{"formula": "tetragonal Sc2HfVO", "sg": "#123", "xc": "PBEsol+DMFT", "remark": "not the ground state", "γ [mJ/(mol K²)]": 43.045}
{"formula": "Sc3Nb2WC6", "sg": "C2/m", "xc": "DFT-r2SCAN", "energy above the convex hull [meV per atom]": 0.0, "cohesive energy (E_coh) [eV/atom]": 7.22, "electronic DOS g(E_F) [per eV per atom]": 0.20, "bare linear specific-heat coefficient γ_b [mJ/(mol K²)]": 5.6, "density [g/cm3]": 6.92, "formation energy E_f calculated with spin–orbit coupling (SOC) [eV/atom]": -0.664}
{"formula": "Ca2TiNbO6", "sg": "P21/m", "xc": "r2SCAN+U", "Cv (T = 50 K) [J/(mol K)]": 21, "Cv (T = 100 K) [J/(mol K)]": 76, "Cv (T = 200 K) [J/(mol K)]": 157, "Cv (T = 298 K) [J/(mol K)]": 197, "Cv (T = 600 K) [J/(mol K)]": 234, "Cv (T = 1000 K) [J/(mol K)]": 243}
{"formula": "trigonal dimolybdenum carbide (Mo2C)", "sg": "#164", "xc": "PBEsol+DMFT", "γ [mJ/(mol K²)]": 3.672, "lab value": "Mo2C (alpha-Mo2C, orthorhombic, Pbcn): Sommerfeld coefficient 6.81 mJ/(mol K²) (polycrystal, nominal composition Mo0.65C0.35, calorimetry)"}
{"formula": "V4CrS4", "sg": "I4/m", "xc": "PBEsol+DMFT", "γ [mJ/(mol K²)]": 15.732}
{"formula": "orthorhombic lithium cyanide (LiCN)", "sg": "#62", "xc": "r2SCAN, harmonic, at constant volume", "harmonic heat capacity C_V at 298 K (r2SCAN) [J/(mol K)]": 57.0}
{"formula": "hexagonal Mg3Rh2NiIn3", "sg": "#189", "xc": "PBEsol+DMFT", "γ [mJ/(mol K²)]": 10.836}
{"formula": "orthorhombic zirconium (Zr)", "sg": "#63", "xc": "r2SCAN, harmonic, at constant volume", "harmonic heat capacity C_V at 298 K (r2SCAN) [J/(mol K)]": 24.2, "lab value": "Zr (P63/mmc): heat capacity 25.2 J/(mol K) (273 to 373 K)"}
{"formula": "orthorhombic CuRhSiS4", "sg": "#74", "xc": "DFT-r2SCAN", "phonon entropy at 50 K [J/(mol K)]": 7.7, "phonon entropy at 100 K [J/(mol K)]": 35.0, "phonon entropy at 200 K [J/(mol K)]": 101.5, "phonon entropy at 298 K [J/(mol K)]": 156.8, "phonon entropy at 600 K [J/(mol K)]": 268.8, "phonon entropy at 1000 K [J/(mol K)]": 355.6}
{"formula": "cubic Mn3Sn", "sg": "#225", "xc": "DFT-r2SCAN", "energy above the convex hull [meV per atom]": 39, "cohesive energy (E_coh) [eV/atom]": 3.25, "electronic DOS g(E_F) [per eV per atom]": 0.75, "bare linear specific-heat coefficient γ_b [mJ/(mol K²)]": 7.04, "density [g/cm3]": 7.20, "formation energy E_f calculated with spin–orbit coupling (SOC) [eV/atom]": -0.017, "lab value": "Mn3Sn (P63/mmc): Sommerfeld coefficient 32.48 mJ/(mol K²) (single crystal, fit over 2-15 K, low-temperature specific heat)"}
{"formula": "hexagonal Zr3Pt2In3", "sg": "#189", "xc": "DFT-r2SCAN", "energy above the convex hull [meV per atom]": 16, "cohesive energy (E_coh) [eV/atom]": 5.25, "electronic DOS g(E_F) [per eV per atom]": 0.49, "bare linear specific-heat coefficient γ_b [mJ/(mol K²)]": 9.28, "density [g/cm3]": 10.17, "formation energy E_f calculated with spin–orbit coupling (SOC) [eV/atom]": -0.795}
{"formula": "pyrochlore samarium zirconate (Sm2Zr2O7)", "xc": "r2SCAN, harmonic, at constant volume", "harmonic heat capacity C_V at 298 K (r2SCAN) [J/(mol K)]": 219, "lab value": "heat capacity 236.2 J/(mol K) (298.15 K, adiabatic calorimetry)"}